NiAs-type CrTe; DFT (PBE); volume 23.2 Å³ per atom [measured: volume 21.31 Å³/atom (diffraction)]
half-Heusler YPdSb [F-43m]; r2SCAN+rVV10; energy of formation -1.24 eV per atom
YAsTe [#129]; r2SCAN meta-GGA; density 6.39 g/cm³; energy above competing phases 50 meV/atom; cohesive energy 4.40 eV/atom; states at Fermi level 0.33 per eV per atom
intermetallic Zr6Ni2Sn [#71]; r2SCAN meta-GGA; energy of formation -0.29 eV per atom
zinc-blende ZnS [#216], biaxially strained by -1.5% in the (001) plane; DFT-LDA; volume 18.3 Å³ per atom [measured: unstrained ZnS (F-43m): volume 19.09 Å³/atom (diffraction)]
ZnBeSe2 [I-42d]; HSE06 hybrid DFT; energy of formation -0.89 eV per atom
Rb2NaMnBr6 [I4/m]; r2SCAN+U; calculated band gap 0.27 eV
lithium platinum oxide (Li8PtO6) [#148]; r2SCAN meta-GGA; density 4.59 g/cm³; energy above competing phases -9 meV/atom; cohesive energy 4.15 eV/atom
scandium aluminum indium oxide (ScAlIn2O6) [#146]; DFT (PBE); volume 11.8 Å³ per atom
CrKP2Se7 [#5]; r2SCAN meta-GGA; energy of formation -0.53 eV per atom
intermetallic BaPtBi [#198]; r2SCAN+rVV10; energy of formation -0.81 eV per atom
Mg8SiGe3 [#221]; DFT (PBEsol); energy of formation -0.25 eV per atom
B2OS2 [#63]; r2SCAN+rVV10; density 1.87 g/cm³; energy above competing phases 113 meV/atom; cohesive energy 5.39 eV/atom
HfTiSiGe [#35]; DFT (PBEsol); lowest optical phonon at the zone centre (negative if imaginary) 28.06 cm⁻¹
YCo3P2 [P6/mmm]; r2SCAN meta-GGA; energy of formation -0.73 eV per atom
SbSBr [#62]; r2SCAN+D4; frequency of ¹²¹Sb's highest NQR line 89.4 MHz
KLiBi2O4 [C2]; HSE06 hybrid DFT; calculated least direct gap 2.70 eV
Hg6PF9Te4 [#87]; r2SCAN meta-GGA; density 6.75 g/cm³; energy above competing phases -12 meV/atom; cohesive energy 2.66 eV/atom
magnesium lead selenide (Mg3PbSe4) [#215]; rev-vdW-DF2; mean electron mass 0.44 electron masses
zeta-V4C3; DFT (PBE); bulk modulus 258 GPa
Ag [Fm-3m], at 5 GPa; r2SCAN meta-GGA; resistivity at 300 K 1.5 μΩ cm [measured: Ag (Fm-3m) at ambient pressure: resistivity 1.63 μΩ cm (bulk)]
WS2–MoS2 alloy (30% MoS2) doped with Nb to 10^19.5 cm⁻³, grown at 900 °C, anion share 1 and a hydrogen partial pressure of 10^−4 bar, with a post-growth anneal at 550 °C; HSE06 with charged-cell correction (remark: hydrogen from H2 or its compound with the anion, whichever gives it the lower chemical potential); acceptor level 0.174 eV
CsLaBe4N4 [P4/nbm]; r2SCAN+rVV10; energy of formation -1.20 eV per atom
rhombohedral LaGaO3 [R-3c]; r2SCAN meta-GGA; electronic permittivity 4.65; lowest optical vibration at Γ 37 cm⁻¹; highest vibration at Γ, with the longitudinal shift 719 cm⁻¹; mean frequency of the polar vibrations 160 cm⁻¹